Simulation summary

With r2SCAN-L, we obtain for chromium(II) chloride in Pnnm a volume of 23.4 Å³/atom. Experimentally, it has a volume of 23.00 Å³/atom (diffraction). Calculations on CoPtSi₄ in P4/mmm with r2SCAN yield a volume of 14.1 Å³/atom. With r2SCAN, we obtain for LuTiGe in P4/nmm a volume of 19.9 Å³/atom. With r2SCAN, we obtain for TiMnIr₆ in P4/mmm a volume of 14.1 Å³/atom. With PBEsol, we obtain for silver nitrate in R-3c a volume of 12.7 Å³/atom. Experimentally, AgNO3 (Pbca) has a volume of 12.97 Å³/atom (diffraction). Calculations on TiV₂Mo₉ in Immm with r2SCAN yield a volume of 15.2 Å³/atom. With r2SCAN+rVV10, we obtain for WMoSe₄ in P-3m1 a volume of 20.7 Å³/atom. Calculations on Ca₂GeVO₆ in P2₁/c with r2SCAN+U yield a volume of 10.6 Å³/atom. Calculations on Pb3Mg2Se2Te3 in Immm with MACE-MPA-0 (machine-learned potential) yield a volume of 29.9 Å³/atom. Calculations on Ca₃SnSe₄ in P4/mmm (P = 1 GPa) with HISS yield a volume of 26.1 Å³/atom. With PBEsol, we obtain for RuAg2Cu3 in P3m1 a volume of 13.6 Å³/atom. With r2SCAN+rVV10, we obtain for BaPt₂Sb₂ in C2/m a volume of 24.0 Å³/atom. Calculations on NaLi₂(NH)(NH₂) in Pm with r2SCAN yield a volume of 8.9 Å³/atom. Calculations on MgBiO₃ in R-3 ((10-10) biaxial strain, ε = -1%) with HSE06 yield a volume of 13.2 Å³/atom. With r2SCAN, we obtain for FePt₃ in P6₃/mmc a volume of 14.7 Å³/atom. When FePt3 (Pm-3m) is measured, the volume is 14.42 Å³/atom (diffraction). Calculations on VMnAl in I4mm with LDA yield a volume of 12.0 Å³/atom. With r2SCAN+rVV10, we obtain for KAg₃Se₂ in C2/m a volume of 23.4 Å³/atom. Measurements on KAg3Se2 (C2/m) find a volume of 23.98 Å³/atom (diffraction). Calculations on Zn₃Fe₂SiS₈ in Aem2 with r2SCAN yield a volume of 20.7 Å³/atom. With r2SCAN+rVV10, we obtain for PmSCl in P2₁/c a volume of 26.3 Å³/atom. Calculations on VCr₄Mo₂ in C2/m with r2SCAN yield a volume of 12.8 Å³/atom. With r2SCAN, we obtain for low-temperature phase manganese bismuth in P6₃/mmc a volume of 24.3 Å³/atom. In the lab, it shows a volume of 24.50 Å³/atom (diffraction). Calculations on Ba2Pd2Zn15 in R-3m with r2SCAN yield a volume of 17.4 Å³/atom. With r2SCAN, we obtain for nitinol in P31m a volume of 13.3 Å³/atom. Experiment gives TiNi (P21/m) a volume of 13.70 Å³/atom (diffraction). Calculations on C15H19CuN3O2 in P-1 with r2SCAN+rVV10 yield a volume of 8.5 Å³/atom. Calculations on K₂HgGeSe₄ in I-42m with r2SCAN+rVV10 yield a volume of 27.1 Å³/atom. Calculations on K₂CuCoCl₆ in P-1 with r2SCAN+U yield a volume of 23.3 Å³/atom. Calculations on NiGeO₃ in R-3 with PBEsol yield a volume of 9.6 Å³/atom. With r2SCAN+SOC, we obtain for Hf₂GaC in R3m (P = 6 GPa) a volume of 15.6 Å³/atom. With r2SCAN, we obtain for HfZnNi in I4mm a volume of 15.0 Å³/atom. Calculations on CsRu₃O₆ in P2₁/m with r2SCAN+U yield a volume of 17.3 Å³/atom. Calculations on ScAu₄In in Cmmm with r2SCAN yield a volume of 18.5 Å³/atom. Calculations on ErMoO₄Cl in C2/m with r2SCAN yield a volume of 16.8 Å³/atom.